Computed values

Task: estimate the r2SCAN result for K5CmMo4O16 (space group P2/m).
Answer: mean atomic volume 16.8 A^3/atom

Task: estimate the r2SCAN+rVV10 result for spinel Y2CdSe4 (space group Fd-3m).
Answer: E_form -1.77 eV/atom

Q: What does r2SCAN give for arsenopyrite-type IrN2 (+1% uniaxial strain along [010], other dimensions held)?
A: The directionally averaged hole effective mass (harmonic mean) is 0.379 m0, the strain-induced change in total energy is 2.268 meV atom⁻¹ and the tension-positive uniaxial stress is 8.217 GPa.

Task: estimate the rev-vdW-DF2 result for Pd8Pb2Bi intermetallic (space group C2/m).
Answer: calculated band-gap energy 0.00 eV

Task: estimate the r2SCAN+rVV10 result for C22H18Cu4I4N4S2 (space group P-1).
Answer: B/G 1.91, longitudinal wave velocity 2.81 km/s, transverse speed of sound 1.56 km/s, v_m 1.74 km/s, Debye temperature 221 K and κ_min 0.60 W/m-K

Q: What does r2SCAN give for Na4NpSe5 (space group I4/m)?
A: The equilibrium crystal shape (ECS) elongation is 1.22, the flatness of the equilibrium crystal shape is 1, the dominant facet family's share of the equilibrium crystal shape (ECS) area is 69 %, the area-weighted mean surface energy from the Wulff construction is 0.27 J m⁻², the ΔE_f (5 nm particle) is -1.194 eV/atom and the ECS sphericity is 0.82.

Q: What does PBEsol give for Sr2RuTlO6 (space group Fm-3m) (remark: not the ground state)?
A: The C11 is 258.2 GPa, the C12 is 86.07 GPa, the C44 is -2.19 GPa and the highest spin moment of any atom is 1.655 μ_B.

Task: estimate the r2SCAN result for Ta2ZnGa2Al3 intermetallic (space group P-4m2).
Answer: calculated electronic band gap E_g with SOC included 0.00 eV

Task: estimate the r2SCAN result for double perovskite K2LiInF6.
Answer: V_zz(K) 0.00 ×10²¹ V/m², V_zz(Li) 0.00 ×10²¹ V/m², V_zz(In) 0.00 ×10²¹ V/m², V_zz(F) 7.41 ×10²¹ V/m² and η_Q(F) 0.00

Task: estimate the PBEsol result for CuAg3Si2Se6 (space group P1) (at 1.5 GPa).
Answer: calculated band-gap energy 0.44 eV

Task: estimate the HSE06+SOC result for electrons in MgGa2SnN4 (space group I-42m).
Answer: Seebeck coefficient at 600 K and a carrier concentration of 1e+18 cm⁻³ -368 μV K⁻¹, Seebeck coefficient at 600 K and a carrier concentration of 1e+19 cm⁻³ -182 μV K⁻¹ and Seebeck coefficient at 600 K and a carrier concentration of 1e+20 cm⁻³ -57 μV K⁻¹

Q: What does HSE06 give for thallium holmium selenide (TlHoSe2) (space group R-3m)?
A: The optical dielectric constant is 7.26, the refractive index is 2.69, the birefringence is 0.143, the normal-incidence reflectance below the band gap is 0.210 and the optical polarizability is 18.2 Å³ per formula unit.

Q: What does r2SCAN+U give for monoclinic Mo9O26 (space group P2/c)?
A: The shear modulus is 50 GPa and the Young's modulus of elasticity is 128 GPa.

Q: What does r2SCAN and r2SCAN+rVV10 give for cinnabar HgTe (remark: signs depend on the cell's orientation)?
A: The electronic contribution to the electro-optic coefficient r11 is 0.81 pm/V and the electronic contribution to the electro-optic coefficient r41 is 0.00 pm/V.

Task: estimate the r2SCAN result for V7S13 (space group P-3) (remark: the magnetic order is undecided).
Answer: total magnetic moment per atom 0.45 μB/atom

Q: What does HSE06 give for GaAl3P2Sb2 (space group Amm2)?
A: The calculated band-gap energy is 1.13 eV.

Task: estimate the r2SCAN result for calcium iridium platinum germanide (Ca2IrPt3Ge4) (space group P-4m2).
Answer: Ir 5d orbital occupancy per atom 8.2, mean energy of the filled iridium 5d states measured from the Fermi level -3.21 eV, Pt 5d orbital occupancy per atom 9.0, mean energy of the filled platinum 5d states measured from the Fermi level -4.15 eV, Ge 4s orbital occupancy per atom 1.5 and mean energy of the filled germanium 4s states measured from the Fermi level -9.35 eV

Task: estimate the r2SCAN+rVV10 result for I4/mcm Fe2B(211) on Pmc21 AlInN2(010) [wurtzite (10-10)].
Answer: minimum interfacial distance 1.50 Å and interfacial dipole shift 0.64 eV

Q: What does r2SCAN0 give for gallium sulfide (GaS) (space group R3m) (+3% biaxial strain in the (0001) plane)?
A: The calculated band-gap energy is 2.87 eV.
In the lab, GaS (3-layer polytype, R3m) shows a band gap of 2.53 eV (nanostructure, optical).

Q: What does r2SCAN+rVV10 give for glassy HfO2-doped ZnO (20 mol% HfO2) (remark: a learned potential made the glass)?
A: The material density is 6.540 g/cc, the Young's modulus of elasticity is 98.133 GPa, the mean cation coordination number is 4.570, the mean nearest-neighbour bond distance is 2.013 Å and the E_form is -2.101 eV/atom.

Q: What does LDA give for strontium gold zinc silicide (Sr2Au2ZnSi5) (space group Amm2) (-0.5% uniaxial strain along [100])?
A: The mean atomic volume is 18.9 A^3/atom.

Task: estimate the r2SCAN+rVV10 result for glassy Al2O3/Nb2O5-doped TiO2 (11.7 mol% Al2O3 and 5.3 mol% Nb2O5) (remark: a learned potential made the glass; this method failed its lab check; its conductivities tend to be low).
Answer: Allen–Feldman κ at 600 K 1.47 W/m-K

Q: What does r2SCAN give for Ru5Ga6 intermetallic (space group Immm)?
A: The N_4d(E_F) of Ru in states/(eV·Ru atom) is 1.16, the N_4s(E_F) of Ga in states/(eV·Ga atom) is 0.013 and the N_4p(E_F) of Ga in states/(eV·Ga atom) is 0.15.

Q: What does r2SCAN give for P substituting for Si (site 2 of 2) in ZrNb2Si2C5 (space group P3m1) (1 in 8)?
A: The density of states within about 0.4 eV of the Fermi energy is 0.290 states/eV per atom.